| formula | symmetry | case | functional | remark | result | observed |
|---|---|---|---|---|---|---|
| barite-type SrSO$_{4}$ (2 1 0) | - | terminated by O over O and SrSO$_{2}$ | r2SCAN | - | outer atoms move out from slab middle (O) 0.22 Å | - |
| Fe$_{4}$O$_{5}$F$_{3}$ | P1 | - | r²SCAN+U | - | log moment slope with log volume 0.20; hydrostatic bulk modulus 133 GPa | - |
| YNbRh2Sb2 | Pmn21 | holes | r²SCAN with spin–orbit coupling | The undoped crystal's own electrons and holes change the coefficient by 10 μV/K or more up to 10¹⁸ per cm³ at 600 K and up to 10¹⁹ at 900 K, and the second set's often at heavier doping and lower temperature too. Those values hang on the gap, and on giving electrons and holes the same relaxation time. HSE06 gives these bands a gap of 1.07 eV | Seebeck coefficient at 600 K (doping 1e+18 per cm³) 590 μV/K; Seebeck coefficient at 600 K (doping 1e+19 per cm³) 408 μV/K; Seebeck coefficient at 600 K (doping 1e+20 per cm³) 219 μV/K; Seebeck coefficient at 600 K (doping 1e+21 per cm³) 106 μV/K | - |
| K$_{2}$SnBr$_{6}$ | P2$_{1}$/c | - | r2SCAN | - | formation energy -1.4 eV/atom | formation enthalpy -1214 kJ/mol (at 298 K, by solution calorimetry) |
| Na$_{4}$Be(NH$_{2}$)$_{6}$ | Fdd2 | - | r2SCAN | - | distance to the next valence band 0.00 eV | - |
| Fm$\bar{3}$m platinum(111)/P6$_{3}$mc indium nitride (0001)A stack | - | - | r²SCAN+rVV10 | this method failed a lab check: work of separation | work of separation 3.20 J/m² | - |
| La$_{2}$RhAgAu | P2$_{1}$/m | - | r2SCAN | - | electrons per atom (filled shells, La 5d) 2.1; band centre from the Fermi level (filled shells, La 5d) -2.30 eV; electrons per atom (filled shells, La 4f) 0.2; band centre from the Fermi level (filled shells, La 4f) -2.10 eV; electrons per atom (filled shells, Rh 4d) 8.3; band centre from the Fermi level (filled shells, Rh 4d) -2.44 eV | - |
| AgBSe$_{2}$ | P2$_{1}$ | - | r²SCAN+rVV10 | - | exfoliation energy 18.2 meV/Å²; exfoliation energy 71 meV/atom; layer ionisation energy 5.76 eV; layer electron affinity 4.10 eV | - |
| LaVO$_{3}$ | Imma | - | r²SCAN+U | - | distance to the next valence band of its spin 0.00 eV | - |
| Ba$_{6}$SrZr(BO$_{3}$)$_{6}$ | R$\bar{3}$ | N substitutional on O (NO), site 18f at 0.04 0.15 0.38 | r²SCAN with HSE06 band edges | - | zero phonon line (electron capture at charge 0) 3.70 eV; relaxation energy (electron capture at charge 0) 1.33 eV; mean phonon energy (electron capture at charge 0) 73 meV; lower bound on the Huang Rhys factor (electron capture at charge 0) 18.4; emission peak if radiative (electron capture at charge 0) 2.37 eV | - |
| LiNbO$_{2}$ | R3m | - | r²SCAN shifted to the HSE06 gap | - | theoretical onset above band gap 0.00 eV; onset of direct absorption at 10 per μm 2.73 eV; direct absorption at 589 nm 0.00 per μm; efficiency of an ideal solar cell 0.5 μm thick by direct absorption 13.4 % | - |
| NaTlTeCl$_{6}$ | P$\bar{3}$1c | - | r²SCAN+rVV10 | - | electron density of states mass 5.7 m_e; effective density of conduction states at 300 K 3.4e+20 per cm³; distance to the next conduction band 0.00 eV; hole mass 0.81 m_e; hole density of states mass 0.77 m_e; effective density of valence states at 300 K 1.7e+19 per cm³ | - |
| pyrite-type MgTe$_{2}$ | - | - | r²SCAN with spin–orbit coupling | - | valence spin splitting 0.00 meV; valence spin splitting coefficient α 0.00 eV Å; conduction spin splitting 0.00 meV; conduction spin splitting coefficient α 0.00 eV Å | - |
| corundum Al$_{2}$O$_{3}$ | - | interstitial Mn (Mn$_\text{i}$) diffusion, charge state +1 | r2SCAN | At the highest saddle the closed shell isn't the lowest electronic state; If the spin changes on the way, to 4 unpaired electrons, the barrier in r2SCAN could be as low as 2.69 eV; If the spin changes on the way, to 4 unpaired electrons, the barrier in HSE06 could be as low as 2.47 eV; If the spin changes on the way, to 2 unpaired electrons, the barrier in r2SCAN in the smaller cell could be as low as 3.43 eV | migration barrier (within the (0 0 1) plane) 4.37 eV; upper bound on the migration barrier (in all three dimensions) 4.53 eV | - |
| La$_{2}$Si$_{2}$O$_{7}$ | C2/m | Zr substitutional on La (ZrLa), in the growth that favours it most | r²SCAN with HSE06 band edges | further charges may be stable | formation energy with Fermi level in mid gap -0.47 eV | - |
| MgZnO$_{2}$ | R$\bar{3}$m | Zn vacancy (VZn), in the growth that favours it most | r²SCAN with HSE06 band edges | - | formation energy with Fermi level in mid gap 1.13 eV | - |
| KLiSi$_{2}$O$_{5}$ | P2$_{1}$ | - | r2SCAN | - | field gradient Vzz (K) -1.93 ×10²¹ V/m²; field gradient's asymmetry (K) 0.64; quadrupole coupling size (K) 2.81 MHz; highest NQR line (K) 1.50 MHz; field gradient Vzz (Li) 0.20 ×10²¹ V/m²; field gradient's asymmetry (Li) 0.63 | - |
| Ag$_{3}$Zn$_{5}$ | Cmmm | - | r2SCAN | - | states at the Fermi level 0.22 per eV per atom | - |
| Na$_{4}$MgH$_{6}$ | Cc | - | HSE06 | - | theoretical band gap 4.3 eV | - |
| Fe$_{2}$Ni$_{3}$Pd | P4/mmm | - | HSE06 | doubtful: it relaxed to a cell whose proportions differ from the given one's by over 8% | volume 12 Å³/atom | - |
| C14H15NOS | Pc | - | r²SCAN+rVV10 | - | electrons per atom (filled shells, C 2p) 2.8; band centre from the valence band top (filled shells, C 2p) -4.88 eV; electrons per atom (filled shells, H 1s) 0.6; band centre from the valence band top (filled shells, H 1s) -5.99 eV; electrons per atom (filled shells, O 2p) 4.6; band centre from the valence band top (filled shells, O 2p) -5.04 eV | - |
| BaRuAs | P4/nmm | - | r²SCAN+rVV10 | - | electrons per atom (filled shells, As 4p) 3.8; band centre from the Fermi level (filled shells, As 4p) -3.95 eV | - |
| Mo$_{4}$P$_{3}$ | Pnma | - | r2SCAN | - | absorption of a small sphere in water (400 to 700 nm) 11 μm²/μm³; absorption of a small sphere in water (700 to 1350 nm) 4.1 μm²/μm³ | - |
| AgBi$_{2}$RhO$_{6}$ | R3 | hole-type charge carriers | r²SCAN with spin–orbit coupling | The undoped crystal's own electrons and holes change the coefficient by 10 μV/K or more up to 10¹⁹ per cm³ at 300 K, up to 10²⁰ at 600 K and up to 10²¹ at 900 K, and the second set's often at heavier doping and lower temperature too. Those values, of which some even have their sign reversed, hang on the gap, and on giving electrons and holes the same relaxation time. r2SCAN usually makes a gap too narrow. HSE06 gives these bands a gap of 0.86 eV | highest power factor over relaxation time (300 K) 19 ×10¹⁰ W/(m K² s); highest power factor over relaxation time (600 K) 31 ×10¹⁰ W/(m K² s); highest power factor over relaxation time (900 K) 24 ×10¹⁰ W/(m K² s) | - |